DFT results

At the PBEsol level, AuCuTlRbI$_4$ [C2] shows a relative permittivity ε$_r$ (electronic contribution, averaged over directions) of 5.269 and a static refractive index n(0) averaged over directions of 2.296. At the PBEsol level, Mg$_2$SiGeAs$_4$ [I$\bar{4}$] (remark: doubtful) shows a relative permittivity ε$_r$ (electronic contribution, averaged over directions) of 11.20 and a static refractive index n(0) averaged over directions of 3.346. At the PBEsol level, RbLiI2 [Immm] shows a relative permittivity ε$_r$ (electronic contribution, averaged over directions) of 3.187 and a static refractive index n(0) averaged over directions of 1.785. At the r²SCAN+D3(BJ)-ATM level, K$_6$OTe$_2$ [Fm$\bar{3}$m] shows a relative permittivity ε$_r$ (electronic contribution, averaged over directions) of 3.808, a static refractive index n(0) averaged over directions of 1.952 and a linear birefringence (e-ray index minus o-ray index) of 0.000. At the r²SCAN+D3(BJ) level, ordered AlP$_{0.6}$Sb$_{0.4}$ [R3m] (remark: doubtful) shows a relative permittivity ε$_r$ (electronic contribution, averaged over directions) of 8.557 and a static refractive index n(0) averaged over directions of 2.925. According to PBEsol, ordered Mg$_{0.5}$Cd$_{0.5}$O [R3m] (remark: doubtful) has a relative permittivity ε$_r$ (electronic contribution, averaged over directions) of 4.916 and a static refractive index n(0) averaged over directions of 2.217. According to GAM, Be2CuAlTe4 [I-42m] has a relative permittivity ε$_r$ (electronic contribution, averaged over directions) of 8.410, a static refractive index n(0) averaged over directions of 2.900 and a linear birefringence (e-ray index minus o-ray index) of 0.010. At the EV93 level, LiTaSe3 [R3c] (remark: doubtful: the cells may differ in a second way, such as a distortion that only some of them made, so their differences needn't come from the stated change) shows a relative permittivity ε$_r$ (electronic contribution, averaged over directions) of 14.87. At the LDA level, RbCsGeBr$_4$ [I4mm] (remark: doubtful) shows a relative permittivity ε$_r$ (electronic contribution, averaged over directions) of 6.089 and a static refractive index n(0) averaged over directions of 2.468. At the r²SCAN+D4 level, Mg$_3$CaAs$_2$N$_6$ [P1] shows a relative permittivity ε$_r$ (electronic contribution, averaged over directions) of 4.513 and a static refractive index n(0) averaged over directions of 2.124. At the LDA level, AlCuSO [P2/m] (remark: doubtful) shows a relative permittivity ε$_r$ (electronic contribution, averaged over directions) of 7.178 and a static refractive index n(0) averaged over directions of 2.679. According to SG4, K2InGaH4 [Amm2] (remark: doubtful) has a relative permittivity ε$_r$ (electronic contribution, averaged over directions) of 6.691 and a static refractive index n(0) averaged over directions of 2.587. According to PBEsol, NaRbTe [P4/nmm] has a relative permittivity ε$_r$ (electronic contribution, averaged over directions) of 4.342 and a static refractive index n(0) averaged over directions of 2.084. At the r2SCAN level, RhZnScO$_4$ [Imma] (+1.5% biaxial strain in the (100) plane) (remark: doubtful) shows a relative permittivity ε$_r$ (electronic contribution, averaged over directions) of 5.422 and a static refractive index n(0) averaged over directions of 2.329. In the lab, Ga2Se3 (F-43m) shows a refractive index of 2.7 (Wemple-DiDomenico fit to the index from reflectance below the gap). In the lab, Ga2Se3 (phase not stated) shows an electronic permittivity of 8.9. According to PBEsol, gallium(III) selenide [I4$_1$md] has a relative permittivity ε$_r$ (electronic contribution, averaged over directions) of 6.254, a static refractive index n(0) averaged over directions of 2.501 and a linear birefringence (e-ray index minus o-ray index) of -0.101. At the PBEsol level, ordered In$_{0.4}$Al$_{0.6}$As [I$\bar{4}$m2] (remark: doubtful) shows a relative permittivity ε$_r$ (electronic contribution, averaged over directions) of 11.42 and a static refractive index n(0) averaged over directions of 3.380. At the PBEsol level, AlB$_2$N$_2$P [I$\bar{4}$m2] (remark: doubtful) shows a relative permittivity ε$_r$ (electronic contribution, averaged over directions) of 7.477 and a static refractive index n(0) averaged over directions of 2.734. According to PBEsol, ScRbGeBr$_3$Cl$_3$ [P1] has a relative permittivity ε$_r$ (electronic contribution, averaged over directions) of 3.550 and a static refractive index n(0) averaged over directions of 1.884. At the PBEsol level, CuRb$_5$Sb$_2$ [R$\bar{3}$m] (remark: doubtful) shows a relative permittivity ε$_r$ (electronic contribution, averaged over directions) of 6.834 and a static refractive index n(0) averaged over directions of 2.614. At the AM05 level, CdBaOPo [P6$_3$mc] (remark: doubtful: the k-mesh, or the interpolation on it, may be too coarse) shows a relative permittivity ε$_r$ (electronic contribution, averaged over directions) of 9.263. According to PBEsol, HfSr$_2$S$_4$ [I4/mmm] (remark: doubtful) has a relative permittivity ε$_r$ (electronic contribution, averaged over directions) of 7.386 and a static refractive index n(0) averaged over directions of 2.718. As measured, NaN3 (R-3m) has an electronic permittivity of 2.2, a refractive index of 1.52 (along c) and a size of the birefringence of 0.36 (at 589 nm). At the LDA level, NaN3 [I4/mcm] shows a relative permittivity ε$_r$ (electronic contribution, averaged over directions) of 2.880, a static refractive index n(0) averaged over directions of 1.697, a linear birefringence (e-ray index minus o-ray index) of -0.316 and a lowest zone-center optical phonon frequency (negative if imaginary) of 143.4 cm-1. At the r2SCAN level, MoMgSrBaO$_6$ [F$\bar{4}$3m] (at 20 GPa) shows a relative permittivity ε$_r$ (electronic contribution, averaged over directions) of 4.612, a static refractive index n(0) averaged over directions of 2.148 and a linear birefringence (e-ray index minus o-ray index) of 0.000. According to PBEsol, Ca$_3$PIBr$_2$ [P4/mmm] (on the lattice of Ca3AsIBr2) has a relative permittivity ε$_r$ (electronic contribution, averaged over directions) of 5.404 and a static refractive index n(0) averaged over directions of 2.325.